SrPb (P4/mmm) by GGA-PBE → volume 35.9 Å³/atom [measured: SrPb (Cmcm): volume = 35.66 Å³/atom (diffraction)]
ordered Ga0.5In0.5N (P3m1), O replacing N (next to 1 Ga and 3 In), O doping level: 25% by GGA-PBEsol → lattice constant a 3.328 Å, lattice constant c 5.683 Å, mean distance from the doped site to its 4 nearest neighbours 2.155 Å, change in volume per atom 1.748 %
low-temperature 2H-BaMnO3, double counting: following, kelvin: 600 by PBEsol+DMFT at 600 K, paramagnetic → paramagnet's gap by DMFT 1.6 eV, paramagnet's largest lasting local moment along one axis by DMFT 2.9 μB, largest instantaneous local moment along one axis by DMFT 3.11 μB
Ag4I3Br (Pm-3m) by an optimally tuned hybrid (PBE-based, with a spin-orbit correction) → calculated excess of the least direct gap over the band gap, by the optimally tuned hybrid 1.54 eV